Computed values

Q: What does BLYP give for ScAlN2 (C2/m)?
A: The volume is 12.2 Å³ per atom.

Q: What does r²SCAN+rVV10 give for tetragonal Cl12Cs4IrSb (P4/mmm)?
A: The volume is 29.2 Å³ per atom.

Task: estimate the r2SCAN meta-GGA result for tetragonal H2RhSc (P4/mmm).
Answer: volume 9.8 Å³ per atom

Experimentally, Cu2GeLi (Fm-3m) has a volume of 12.78 Å³/atom (diffraction).
Task: estimate the GGA-PBEsol result for cubic Cu2GeLi (Fm-3m).
Answer: volume 12.3 Å³ per atom

Q: What does r2SCAN meta-GGA give for LaCdTl (P-62m)?
A: The volume is 28.3 Å³ per atom.

As measured, SrF2 (Fm-3m) has a volume of 15.54 Å³/atom (diffraction).
Q: What does PET-OMat-S (machine-learned potential) give for cubic strontium difluoride (Fm-3m)?
A: The volume is 16.8 Å³ per atom.

Task: estimate the r2SCAN meta-GGA result for LiTbMgHg4 (I-4m2).
Answer: volume 21.3 Å³ per atom

Q: What does GGA-PBE give for VTaC2 (P-6m2)?
A: The volume is 12.1 Å³ per atom.